r2SCAN gives Y6FeGa2 in P-62m a mean atomic volume of 25.9 A^3/atom.
r2SCAN gives HfMoAs in P-62m a mean atomic volume of 16.8 A^3/atom.
PBEsol predicts that Sc3CuO in Pm-3m has a mean atomic volume of 15.7 A^3/atom.
r2SCAN+rVV10 gives Y2Te in C2/m a mean atomic volume of 29.1 A^3/atom.
r2SCAN gives Ag2HfGeO5 in Pnma a mean atomic volume of 13.2 A^3/atom.
r2SCAN gives CaPd4O8 in R-3m (+3% (0001) biaxial strain) a mean atomic volume of 14.4 A^3/atom.
r2SCAN predicts that Ca2MoN3 in C2/c has a mean atomic volume of 14.5 A^3/atom.
r2SCAN+rVV10 predicts that Ga2PbTe in I-42d has a mean atomic volume of 30.9 A^3/atom.
BEEF-vdW gives Ta6MoW4Ni in Imm2 a mean atomic volume of 16.8 A^3/atom.
PET-OMat-S (machine-learned potential) predicts that RuRh3Au4 in C222 has a mean atomic volume of 15.9 A^3/atom.
r2SCAN+rVV10 gives C34H32N2S2 in P-1 a mean atomic volume of 9.4 A^3/atom.
When unstrained ZrO2 (P42/nmc) is measured, the volume is 11.13 Å³/atom (diffraction). r2SCAN gives ZrO2 in P42/nmc (uniaxial strain ε = +1% along [100]) a mean atomic volume of 11.3 A^3/atom.
r2SCAN+rVV10 predicts that Rb2PoSe4 in C2/m has a mean atomic volume of 32.5 A^3/atom.
PET-MAD-S 1.6 (machine-learned potential) predicts that Cu2SnTe3 in Imm2 has a mean atomic volume of 28.7 A^3/atom.
r2SCAN gives CuZn3InS5 in P1 a mean atomic volume of 20.2 A^3/atom.
r2SCAN+rVV10 gives Ca2La2TeSe3 in R-3m a mean atomic volume of 28.4 A^3/atom.